Simulation summary

formula, symmetry, system, method, remark, result, measured
hexagonal diamond Si, P63/mmc, -, DFT (PBEsol), -, bulk modulus 94 GPa, "Si (diamond, Fd-3m): bulk modulus 97.7 GPa (0 K)"
AgAl3, I4/mmm, -, vdW-DF-cx, -, density of states within about 0.2 eV of the Fermi level 0.326 states/eV per atom; mean Fermi velocity 13.44 10⁵ m/s, -
tetragonal BePtRu2, P4mm, -, DFT (PBEsol), -, net magnetic moment 0.00 μB per atom, -
NiPS3, C2/m, +0.75% biaxial strain in the (001) plane, r²SCAN0, -, calculated smallest direct gap 4.234 eV; largest spin moment on one atom 1.645 μB, "unstrained NiPS3 (monoclinic layered honeycomb, C2/m): ordered moment 1.05 μB (for Ni, quoted from earlier experiment); unstrained NiPS3 (monoclinic layered, C2/m): band gap 1.8 eV (single crystal, spectroscopic ellipsometry)"
orthorhombic PbRbSb, Imm2, -, r²SCAN+rVV10, -, density 6.11 g/cm³; energy above competing phases 21 meV/atom; cohesive energy 2.64 eV/atom, -
trigonal GaGeTe, P-3m1, -, r²SCAN+rVV10, -, density-of-states mass of the electrons 0.14 mₑ; electron mass in the lightest direction 0.07 mₑ; electron mass in the heaviest direction 0.63 mₑ; electrons' distance to the next band at their edge 0.62 eV; density-of-states mass of the holes 1.12 mₑ; hole mass in the lightest direction 0.15 mₑ, -
monoclinic CrMnK2O4, Pc, -, r²SCAN+U, -, calculated least direct gap 2.11 eV, -
cubic CoF2, Pa-3, start: HSE06, G₀W₀@HSE06, -, band gap by G0W0 from HSE06 7.33 eV; least direct gap within one spin by G0W0 from HSE06 7.33 eV; splitting of the conduction edge between the spins by G0W0 from HSE06 0.00 eV; splitting of the valence edge between the spins by G0W0 from HSE06 0.00 eV, -
hexagonal ordered Hg0.5Zn0.5Se, P63mc, -, r²SCAN+D3(BJ), -, shear modulus (Hill average) 19.30 GPa; Young's modulus (Hill average) 52.13 GPa; elastic constant C11 80.47 GPa; elastic constant C12 45.33 GPa; elastic constant C13 42.00 GPa, -
orthorhombic IrHf, Pnma, -, DFT (PBE), -, density 16.86 g/cm³; energy above competing phases 37 meV/atom; cohesive energy 7.78 eV/atom; states at Fermi level 0.48 per eV per atom, -
monoclinic KO2H3, P21/c, -, HSE06+D3, -, formation energy -1.31 eV per atom, "KO2H3 (phase not stated): formation enthalpy -179 kcal/mol, or -1.294 eV/atom (298.15 K)"
CaPb4(PO4)3(OH), P3, -, r2SCAN meta-GGA, -, formation energy -2.18 eV per atom, -
Li2BeF4, R-3, -, r²SCAN0, -, calculated least direct gap 11.34 eV; density 2.23 g/cm³; energy above competing phases -10 meV/atom, -
Sr2In, P63/mmc, -, r2SCAN meta-GGA, -, density 4.20 g/cm³; energy above competing phases 47 meV/atom; states at Fermi level 0.83 per eV per atom, -
RbNi3O6, Cmcm, -, r²SCAN+rVV10, the magnetic order is undecided, largest atomic moment 0.80 μB; magnetisation 0.00 T; lead of parallel spins over the best other order -1 meV per magnetic atom, -
monoclinic SrBr2·2H2O, C2/m, -, r²SCAN+rVV10, -, density 2.88 g/cm³; energy above competing phases 53 meV/atom; cohesive energy 3.72 eV/atom, -